Calculations on TiNb$_{5}$C$_{6}$ (C2/m) with r²SCAN yield a bulk elastic modulus of 305 GPa. With BEEF-vdW, Reuss's bound, as under hydrostatic pressure, we obtain for NiSO4·H2O (C2/c) a bulk elastic modulus of 56 GPa. In experiments on it, the bulk modulus is 60 GPa (monoclinic kieserite type (alpha), high-pressure crystallography). With r2SCAN+rVV10, we obtain for Bi$_{4}$V$_{2}$O$_{11}$ (P1) a bulk elastic modulus of 32 GPa. With r2SCAN+rVV10, we obtain for SrTa$_{2}$Se$_{4}$ (Pbcm) a bulk elastic modulus of 75 GPa. Calculations on rhombohedral aluminum trifluoride with r²SCAN yield a bulk elastic modulus of 47 GPa. Experimentally, it has a bulk modulus of 53.06 GPa (powder, 295 K, diamond-anvil X-ray diffraction). With r²SCAN, we obtain for Cu$_{2}$AuGeSe$_{4}$ (I$\bar{4}$2m) a bulk elastic modulus of 70 GPa. Calculations on DyPdZn (P$\bar{6}$2m) with r²SCAN yield a bulk elastic modulus of 98 GPa. With r²SCAN, we obtain for β1-Cu$_{3}$Al a bulk elastic modulus of 152 GPa. Calculations on Sc$_{5}$TeSe$_{5}$ (C2/m) with r²SCAN yield a bulk elastic modulus of 69 GPa. With GGA-PBEsol, we obtain for KCdBiBr$_{6}$ (P312) a bulk elastic modulus of 13 GPa. Calculations on MgNb$_{4}$N$_{4}$ (R$\bar{3}$m) with r²SCAN yield a bulk elastic modulus of 262 GPa. With r²SCAN, we obtain for CaZrIrO$_{6}$ (P$\bar{3}$1c) a bulk elastic modulus of 105 GPa.